Computed values

RuAgF6 (P-31c)
functional: evGW@r2SCAN
calculated band gap: 6.04 eV

Ti<sub>4</sub>PAsBiSb (P2/m)
functional: PBEsol
lowest Γ-point phonon frequency excluding acoustic modes (imaginary reported as negative): 61.02 cm^-1

Li<sub>2</sub>PtH<sub>2</sub> (Immm)
functional: HSE06 with spin–orbit coupling
thermopower S (undoped, a direction, 300 K): 15 μV/K
thermopower S (undoped, a direction, 600 K): 30 μV/K
thermopower S (undoped, a direction, 900 K): 41 μV/K
thermoelectric power of the undoped crystal parallel to the b axis at 300 K: -5 μV/K
thermoelectric power of the undoped crystal parallel to the b axis at 600 K: -9 μV/K
thermoelectric power of the undoped crystal parallel to the b axis at 900 K: -14 μV/K

alpha-quartz-type GaAsO<sub>4</sub> (P3<sub>1</sub>21)
functional: rVV10
elastic constant C<sub>33</sub>: 96.5 GPa
elastic constant C<sub>44</sub>: 23.4 GPa
elastic constant C<sub>66</sub>: 14.8 GPa
experiment: C33 103.5 GPa (single crystal, Brillouin spectroscopy), C44 30.7 GPa (single crystal, Brillouin spectroscopy), C66 19.2 GPa (experiment quoted from Cambon et al.)

SrCa<sub>2</sub>Pd<sub>2</sub> (P4/mbm)
functional: r2SCAN
resistivity–mean free path product along the worst axis: 53.9 ×10⁻¹⁶ Ω m²

B<sub>2</sub>O<sub>3</sub>-II, chlorine at the oxygen position (Cl<sub>O</sub>), 4a position (0, 0.25, 0.93), optimal growth conditions for forming this defect
functional: r2SCAN with HSE06 band edges
remark: further charges may be stable
formation energy at the VBM for charge state +1: -1.83 eV
formation energy at the VBM for charge state -1: 10.49 eV

K<sub>2</sub>MgRh<sub>2</sub>O<sub>6</sub> (R-3)
functional: r2SCAN
site-resolved magnetic moment (Rh): 0.54 Bohr magnetons
site-resolved magnetic moment (O): 0.11 Bohr magnetons

Sn(101)/MoSe<sub>2</sub> monolayer junction
functional: r2SCAN+rVV10
energy per unit area to separate the interface into unrelaxed slabs: 0.389 J/m^2
interface distance d: 3.088 Å
work function Φ of the contact: 4.361 eV
sheet-induced vacuum level shift: 0.237 eV

Pd<sub>3</sub>AuZn<sub>8</sub> (C2/m)
functional: r2SCAN
density of states at the Fermi level with spin-orbit coupling: 0.28 per eV per atom

Be2ZnSe3 (Cc), +2.4% biaxial strain in the (001) plane
functional: r2SCAN
d<sub>max</sub> from Be to its first coordination shell: 2.314 Å
perpendicular strain ε<sub>⊥</sub> along the (001) normal: -1.079 %

TaNbAsP (Pc)
functional: HSE06
heat of formation: -0.96 eV per atom

V<sub>2</sub>B (I4/m), spin-unpolarized
functional: r2SCAN
mean atomic volume: 10.4 Å³ per atom

P6222 NbSi2(10-11) on I41/a SrZnF4(112)
functional: r2SCAN+rVV10
shortest nearest-neighbour distance across the interface: 1.79 Å
potential step due to the interface dipole: 0.339 eV

KAl2TaO6 (R-3)
functional: SCAN
effective mass of electrons: 1.31 m0

AgZn2GaO4 (I-42m)
functional: r2SCAN
effective mass of electrons: 0.20 m0

Ag<sub>2</sub>SnTe<sub>2</sub>Se (Cmc2<sub>1</sub>)
functional: r2SCAN+rVV10 shifted to the HSE06 gap
refractive index n (λ → ∞): 3.39
optical permittivity ε<sub>opt</sub>: 11.5
index of refraction at 589 nm: 3.23
Δn(λ → ∞): 0.174
Δn(589 nm): 0.612
photon energy at which the direct absorption coefficient reaches 1 μm⁻¹: 0.60 eV